| formula | space group | case | theory | remark | result | measured |
|---|---|---|---|---|---|---|
| cubic Ca2AuN | #225 | - | MACE-MPA-0 (machine-learned potential) | - | volume 20 Å³ per atom | Ca2AuN (Cmcm): volume 19.89 Å³/atom (diffraction) |
| triclinic TlI5 | #2 | - | r²SCAN+rVV10 | - | lowest optical vibration at Γ -34 cm⁻¹; highest vibration at Γ, with the longitudinal shift 171 cm⁻¹ | - |
| Ga4Te2SeS | Pm | sheet, 1 layer | PET-OMAD-S+D3(BJ) (machine-learned potential) | - | cleavage energy 0.5 J/m² | - |
| orthorhombic ordered Ga0.5Al0.5N | #26 | - | PBEsol | without LO-TO splitting | highest zone-center phonon 713 cm⁻¹ | - |